With DFT (PBEsol), we obtain for copper nickel iodide (Cu₂NiI₄) in I4̄2m an average DOS within approximately ±0.4 eV of the Fermi level of 0.740 states/eV per atom, a frequency of the highest optical mode at Γ in the computed cell of 197.3 1/cm and a max. atomic spin moment ms of 0.894 Bohr magnetons.
Calculations on Lu substituting for Sc in LaScP in I4/mmm (1 in 10) with optB88-vdW yield an average DOS within approximately ±0.4 eV of the Fermi level of 1.175 states/eV per atom.
With r²SCAN+SOC, we obtain for intermetallic PdAg₂ in Pnma an average DOS within approximately ±0.4 eV of the Fermi level of 0.319 states/eV per atom.
Calculations on Va_{F}× in BaFO₂ in R3m (32-atom cell) with HSE06 hybrid DFT (remark: doubtful: the cells may be in different spin or electronic states, so their differences needn't come from the stated change) yield an average DOS within approximately ±0.4 eV of the Fermi level of 0.403 states/eV per atom.
With HSE06 hybrid DFT, we obtain for Sr2Au3Al4As in P-4m2 an average DOS within approximately ±0.4 eV of the Fermi level of 0.372 states/eV per atom.
With DFT (PBEsol), we obtain for Cd substituting for Au in Ti3Co2Au3 in P-62m (1 in 9) an average DOS within approximately ±0.4 eV of the Fermi level of 0.727 states/eV per atom.
Calculations on intermetallic ZrRh₃ in R3̄m with DFT-LDA yield an average DOS within approximately ±0.4 eV of the Fermi level of 0.935 states/eV per atom.
Calculations on bismuth iron oxide (BiFeO₃) in R3̄c with MS-PBEl yield an average DOS within approximately ±0.4 eV of the Fermi level of 0.226 states/eV per atom, an electron spin polarization in an energy window around EF of -39.51 % and a max. atomic spin moment ms of 4.125 Bohr magnetons. Experiment gives BiFeO3 (rhombohedrally distorted perovskite, R3c) an ordered moment of 4.11 μB (single crystal, for Fe).
Calculations on Nb_{Ti} in CdI2-type Te₂Ti (1 in 9) with mBEEF yield an average DOS within approximately ±0.4 eV of the Fermi level of 0.478 states/eV per atom.
With HSE06 hybrid DFT, we obtain for Hᵢ× in manganese indium tin oxide (MnIn₂SnO₆) in R3 (40-atom cell) an average DOS within approximately ±0.4 eV of the Fermi level of 0.034 states/eV per atom, an electron spin polarization in an energy window around EF of -2.33 %, a net spin magnetization integrated over the cell of 20 Bohr magnetons and a max. atomic spin moment ms of 4.350 Bohr magnetons.
With WC, we obtain for SnSi5 in P-3m1 an average DOS within approximately ±0.4 eV of the Fermi level of 0.219 states/eV per atom.
With r2SCAN meta-GGA, we obtain for Zr substituting for Hf (6-fold site) in Hf3Ni4Si4 in Immm (1 in 9) an average DOS within approximately ±0.4 eV of the Fermi level of 0.346 states/eV per atom.
Calculations on Al₄CHf₈N₃ in P3̄m1 with MVS yield an average DOS within approximately ±0.4 eV of the Fermi level of 0.300 states/eV per atom.
Calculations on Va_{Ga}× (4-fold site) in intermetallic Sr₅InGa₅ in P6̄m2 (33-atom cell) with DFT (PBEsol) yield an average DOS within approximately ±0.4 eV of the Fermi level of 0.566 states/eV per atom.
With SCAN+rVV10, we obtain for Zr2PdNiGe4 in Pm an average DOS within approximately ±0.4 eV of the Fermi level of 0.369 states/eV per atom.
With HSE06 hybrid DFT, we obtain for yttrium osmium silicide (YOs₂Si₂) in I4/mmm an average DOS within approximately ±0.4 eV of the Fermi level of 0.398 states/eV per atom.
With HSE06 hybrid DFT, we obtain for yttrium iron carbide (YFeC₂) in Cc an average DOS within approximately ±0.4 eV of the Fermi level of 0.274 states/eV per atom.
With DFT (PBEsol), we obtain for Cd substituting for Mg (next to 4 Hf and 8 In) in Mg3HfIn4 in C2/m (1 in 12) an average DOS within approximately ±0.4 eV of the Fermi level of 0.475 states/eV per atom.
Calculations on intermetallic CaEu₅Zn₄Ga₂ in I4/mmm with r2SCAN meta-GGA yield an average DOS within approximately ±0.4 eV of the Fermi level of 1.930 states/eV per atom, an electron spin polarization in an energy window around EF of 70.30 %, a G_Hill of 23.00 GPa, a polycrystalline Young's modulus (Hill) of 57.33 GPa, a frequency of the highest optical mode at Γ in the computed cell of 164.6 1/cm and a max. atomic spin moment ms of 6.948 Bohr magnetons.
Calculations on niobium ruthenium oxide (NbRu₃O₈) in C2/m (at 5 GPa) with r2SCAN meta-GGA yield an average DOS within approximately ±0.4 eV of the Fermi level of 0.648 states/eV per atom.
With DFT-LDA, we obtain for L21 Au₂InZr an average DOS within approximately ±0.4 eV of the Fermi level of 0.384 states/eV per atom.
With HSEsol, we obtain for intermetallic MnPt₅ in P2/m an average DOS within approximately ±0.4 eV of the Fermi level of 0.475 states/eV per atom, an electron spin polarization in an energy window around EF of 15.57 % and a max. atomic spin moment ms of 4.307 Bohr magnetons.
With DFT (PBEsol), we obtain for Mo3MnIn2C2 in P3m1 an average DOS within approximately ±0.4 eV of the Fermi level of 0.620 states/eV per atom, an electron spin polarization in an energy window around EF of -18.93 % and a max. atomic spin moment ms of 1.784 Bohr magnetons.
With HSE06 hybrid DFT, we obtain for barium lutetium oxide (Ba₃Lu₂O₇) in I4/mmm (+2% biaxial strain in the (110) plane, other dimensions held) an average DOS within approximately ±0.4 eV of the Fermi level of 0.786 states/eV per atom, an E_strain of 9.183 meV/atom and a mean in-plane normal stress in the tension-positive convention of 4.029 GPa.
With HSEsol, we obtain for intermetallic Hf₂NbRh₆Zn₃ in Immm (-2.25% uniaxial strain along [010]) an average DOS within approximately ±0.4 eV of the Fermi level of 0.295 states/eV per atom, an E_strain of 3.108 meV/atom and an axial stress under uniaxial loading (tensile positive) of -3.313 GPa.
With DFT-LDA, we obtain for intermetallic Mg₂Ag₃In in P3̄m1 an average DOS within approximately ±0.4 eV of the Fermi level of 0.231 states/eV per atom.
Calculations on intermetallic Hf₂TaNbMn₄ in P4/mmm (1 + 1 superlattice) with SCAN yield an average DOS within approximately ±0.4 eV of the Fermi level of 0.669 states/eV per atom, an electron spin polarization in an energy window around EF of -45.44 % and a max. atomic spin moment ms of 0.464 Bohr magnetons.
Calculations on CS₂V₂ in R3̄m with optB88-vdW yield an average DOS within approximately ±0.4 eV of the Fermi level of 0.387 states/eV per atom.
Calculations on intermetallic Zr₅TaRu₈Ga₂ in P2/m (+0.8% biaxial strain in the (100) plane) with DFT (PBEsol) yield an average DOS within approximately ±0.4 eV of the Fermi level of 0.300 states/eV per atom, an E_strain of 2.074 meV/atom and a mean in-plane normal stress in the tension-positive convention of 2.608 GPa.
With vdW-DF2, we obtain for zirconium aluminum indium nitride (Zr₁₂Al₅InN₆) in P6̄2m an average DOS within approximately ±0.4 eV of the Fermi level of 0.396 states/eV per atom.
With HSE06 hybrid DFT, we obtain for Hf2Zr4TiVN4 in Imm2 an average DOS within approximately ±0.4 eV of the Fermi level of 0.360 states/eV per atom.
With r2SCAN meta-GGA, we obtain for intermetallic Ti₂In₅ in P4/mbm an average DOS within approximately ±0.4 eV of the Fermi level of 0.614 states/eV per atom.